DFT results

Crystal  Space group  System  experiment  Functional  Remark  ΔHf [eV/atom]
tetragonal TaNi6Cd  P4/mmm, no. 123  -  -  MACE-MPA-0 (machine-learned potential)  -  -0.18
trigonal Ba3Lu2UO9  P-3m1, no. 164  -  -  DFT (r2SCAN)  -  -3.50
La3Ir0.875Ta0.125O7  Cmcm, no. 63  substitutionally disordered alloy  -  DFT (r2SCAN)  -  -2.96
W2SiGe  Cmmm  -  -  WC  doubtful: it includes the strain energy of another functional's geometry  0.30
monoclinic PdBi2  -  -  -  DFT (r2SCAN)  -  -0.20
cubic PbZrS3  Pm-3m, no. 221  -  -  RPA@r2SCAN  -  -1.13
BaCdAsI  R-3m  -  -  r2SCAN+rVV10  -  -1.22
tetragonal Cs2TlScCl6  P4/mmm, no. 123  -  -  DFT (PBEsol)  -  -1.77
YPd9Ag2  P4/mmm  -  -  DFT (r2SCAN)  -  -0.31
FrCsIn2S4  C2  -  -  r2SCAN+D3(BJ)  -  -1.19
nitratine (NaNO3)  -  -  formation enthalpy = -470 kJ/mol (at 298 K, from a table of selected values)  DFT-LDA  doubtful: it includes the strain energy of another functional's geometry  -1.26
tetragonal MgY3Sn2  P4/mmm, no. 123  -  -  DFT (PBEsol)  -  -0.53
LaY2Ag6Al6  Fmmm  -  -  hybrid DFT (HSE06)  -  -0.33
Zr2TaC2N  I4/mmm  -  -  hybrid DFT (HSE06)  -  -1.08
cubic YMgCu4  F-43m, no. 216  -  -  DFT (r2SCAN)  -  -0.22
monoclinic MgTiV(PO4)3  Cc, no. 9  -  -  r2SCAN+U  -  -2.77
Li4HoSc3Se8  R-3m  -  -  DFT (r2SCAN)  -  -1.86
trigonal GaAlN2  P-3m1, no. 164  -  -  RPA@r2SCAN  -  -0.92
hexagonal HgZnTe2  P63mc, no. 186  -  -  DFT-LDA  -  -0.26
trigonal BaSr3Al8  P3m1, no. 156  -  -  rev-vdW-DF2  doubtful: it includes the strain energy of another functional's geometry  -0.28
hexagonal ScNiGa  P-62m, no. 189  -  -  DFT (PBEsol)  -  -0.69
MgZnGe2P4  I-4  -  -  DFT (r2SCAN)  -  -0.33
orthorhombic HgSnSeTe  Amm2, no. 38  -  -  SOGGA11  doubtful: it includes the strain energy of another functional's geometry  -0.16
monoclinic Pb2HgSnTe2Se2  P2/m, no. 10  -  -  PET-MAD-S 1.6 (machine-learned potential)  -  -0.40
monoclinic ScZr2Au6  C2/m, no. 12  -  -  DFT (r2SCAN)  -  -0.68
BaMg3S4  P63/mmc  -  -  DFT (r2SCAN)  -  -1.77
orthorhombic Co8Ge2B3  Pmmn, no. 59  -  -  DFT (r2SCAN)  -  -0.10
tetragonal Sr5Au4Ge  P4/mmm, no. 123  -  -  hybrid DFT (HSE06)  doubtful: it includes the strain energy of another functional's geometry  -0.61
YSc2Hf  R3m  -  -  DFT (r2SCAN)  -  0.10
cubic Y2WMoN6  Fm-3m, no. 225  -  -  DFT (r2SCAN)  -  -0.88
tetragonal BaZnCl4  I41/a, no. 88  -  -  r2SCAN+rVV10  -  -2.23
CaInI3  Cmcm  -  -  SevenNet-l3i5 (machine-learned potential)  -  -1.27